CV2 (P-3m1), Al at infinite dilution
functional: DFT (r2SCAN)
remark: it replaces V; with a chemical potential of -0.28 eV for the replaced atom
solution energy relative to the elemental solute: 0.85 eV

Ba2In6Mg (P-3m1)
functional: DFT (r2SCAN)
R at λ = 450 nm: 60 %
R at λ = 550 nm: 64 %
R at λ = 633 nm: 64 %
R at λ = 650 nm: 64 %

CrGaBr2F (P4/mmm), spins alternating (110) planes
functional: DFT (PBEsol)
crystallographic density D_x: 4.647 g/cm^3
average nearest-neighbor distance ⟨d_NN⟩: 2.482 angstrom

Ba3SnO(110)/InS(100) interface
functional: r²SCAN+rVV10
minimum distance across the interface d_min: 2.58 angstrom
interface dipole barrier: -4.31 eV

(100)-oriented InN3ScY surface (P4/nmm), t_film = 9.9 Å
functional: hybrid DFT (HSE06)
calculated VBM–CBM gap: 1.52 eV

ordered Mg0.75Cd0.25Se (P-43m)
functional: r²SCAN+rVV10
B/G: 3.14
longitudinal wave speed c_L: 4.33 km/s
transverse speed of sound: 2.05 km/s
Debye velocity: 2.30 km/s
Debye temperature θ_D: 230 K
glass limit of κ_lat: 0.53 W m⁻¹ K⁻¹

Bi2FeO6 (P321)
functional: r²SCAN+U
remark: has imaginary modes; may be too low, without LO-TO splitting
ω_max: 599 cm⁻¹

Au2ScZr (P4/mmm)
functional: DFT (r2SCAN)
E_form: -0.66 eV per atom

AgTi2 (I4/mmm), Cd_Ti defect, substitution level 1/18
functional: DFT (r2SCAN)
energy of substitution: 0.47 eV

Co6LaY12 (Im-3)
functional: DFT (r2SCAN)
Co–Co nearest-neighbor distance: 2.19 angstrom
Y–Co nearest-neighbor distance: 2.71 angstrom
La–Y nearest-neighbor distance: 3.63 angstrom

F3OSb (P42/mnm)
functional: r²SCAN+rVV10
electron density-of-states effective mass: 0.68 m₀
electron effective density of states (Nc) at room temperature: 1.4e+19 cm⁻³
E_CB2 − E_CB1: 0.54 eV
m_h*: 13 m₀
density-of-states mass m_d* for holes: 21 m₀
effective DOS N_v (T = 300 K): 2.5e+21 cm⁻³

B2 CaO, under an applied pressure of 4 GPa
functional: r²SCAN50
calculated lowest direct bandgap: 8.399 eV
observed: CaO (NaCl type, Fm-3m) at ambient pressure: smallest direct gap = 6.88 eV (single crystal, 2 K, direct gap at X point)

GeO2 (Pna21), uniaxially strained by +0.5% along [100]
functional: DFT (PBEsol)
static dielectric constant: 5.5
observed: unstrained GeO2 (P42/mnm): static permittivity = 14.5 (single crystal, in the basal plane, infrared reflectance)

PdPt3Se8 (R-3m), mobile holes (h⁺)
functional: HSE06 + SOC
maximum power factor per unit relaxation time (PF/τ) at room temperature: 7.0 ×10¹⁰ W/(m K² s)
maximum power factor per unit relaxation time (PF/τ) at 600 K: 17 ×10¹⁰ W/(m K² s)
maximum power factor per unit relaxation time (PF/τ) at 900 K: 29 ×10¹⁰ W/(m K² s)

C6H12CuN2O8 (Fdd2)
functional: hybrid DFT (HSE06)
calculated VBM–CBM gap: 4.46 eV

AgCoO4P (P-1)
functional: r²SCAN+U
shear modulus: 34.1 GPa
Young's modulus of elasticity: 91.0 GPa
Poisson's ratio ν: 0.33
crystallographic density D_x: 5.30 g/cm^3
bulk modulus B: 79.4 GPa
universal anisotropic index: 1.4

Nb3Co (Pm-3n)
functional: DFT (r2SCAN)
DOS near E_F (about ±0.4 eV): 0.928 states/eV per atom

LaIn8Ga16Al7O48 (C2)
functional: r²SCANh
magnetic moment: 0.00 μB per atom

Ga2S2Se (Cc), evaluated at temperature T = 300 K
functional: DFT (r2SCAN)
median mean free path of heat carriers: 93 nm
median phonon group velocity (heat-carrying modes): 2.2 km/s
median τ_ph (heat carriers): 39 ps

FeNiPd4 (C2/m)
functional: hybrid DFT (HSE06)
calculated VBM–CBM gap: 0.00 eV

F8HgLi2Pb (C2/m)
functional: DFT (r2SCAN)
E_form: -2.32 eV per atom

As2Bi4S3 (P-3m1), mobile holes (h⁺)
functional: HSE06 + SOC
Seebeck coefficient α for a doping density of 1e+20/cm³ at 900 K: 154 μV K⁻¹

AlSbTeZn (R3m)
functional: hybrid DFT (HSE06)
calculated minimum direct energy gap: 2.00 eV
calculated energy gap including spin-orbit interaction: 1.75 eV
crystallographic density D_x: 4.86 g/cm^3
energy relative to competing phases: 11 meV/atom

O2Pb (I4/m), uniaxially strained by -4.5% along [110]
functional: r²SCAN+rVV10
strain energy per atom: 2.086 meV/atom
applied uniaxial stress (σ > 0 for tension): -1.249 GPa